{"compound": "monoclinic Ag2CdGeSe2Te2", "space_group": "C2", "system": "Sb at the Ge position (Sb_Ge)", "method": "r²SCAN+rVV10 with HSE06 band edges", "transition level above valence band (+1/0) [eV]": 0.49, "transition level below conduction band (+1/0) [eV]": 0.30}
{"compound": "RhTi4N3", "space_group": "R-3m", "method": "DFT-r2SCAN", "shear modulus [GPa]": 102.7, "Young's modulus [GPa]": 271}
{"compound": "monoclinic Cu2F7Rb", "space_group": "C2/c", "method": "DFT-r2SCAN", "quadrupole coupling size (Cu) [MHz]": 141, "highest NQR line (Cu) [MHz]": 70.6}
{"compound": "CdCl2-type NiCl2", "space_group": "R-3m", "lab value": "volume = 20.31 Å³/atom (diffraction)", "method": "LAK", "volume [Å³/atom]": 20.9}
{"compound": "rhombohedral ordered Hg0.75Zn0.25Se0.5Te0.5", "space_group": "R3m", "system": "on the lattice of Cd3ZnSe2Te2", "method": "DFT-PBEsol", "bulk modulus [GPa]": 52}
{"compound": "monoclinic ordered AgGa0.5Al0.5O2", "space_group": "C2/m", "method": "DFT-r2SCAN", "density [g/cm³]": 6.81, "energy above competing phases [meV/atom]": 4, "cohesive energy [eV/atom]": 4.74}
{"compound": "monoclinic ordered AgGaTe1.5Se0.5", "space_group": "C2", "system": "mobile electrons", "method": "r²SCAN + spin-orbit coupling", "remark": "The undoped crystal's own electrons and holes change the coefficient by 10 μV/K or more up to 10¹⁸ per cm³ at 900 K, and the second set's often at heavier doping and lower temperature too. Those values hang on the gap, and on giving electrons and holes the same relaxation time. r2SCAN usually makes a gap too narrow. HSE06 gives these bands a gap of 1.11 eV", "highest power factor over relaxation time (300 K) [×10¹⁰ W/(m K² s)]": 1.1, "highest power factor over relaxation time (600 K) [×10¹⁰ W/(m K² s)]": 4.5, "highest power factor over relaxation time (900 K) [×10¹⁰ W/(m K² s)]": 13}
{"compound": "cubic AuCr4GaS8", "space_group": "F-43m", "method": "r²SCAN and PBEsol+U", "strongest infrared line [cm-1]": 348, "strongest infrared line's intensity [km/mol]": 2211, "total infrared intensity [km/mol]": 3559, "highest polar longitudinal frequency [cm-1]": 382}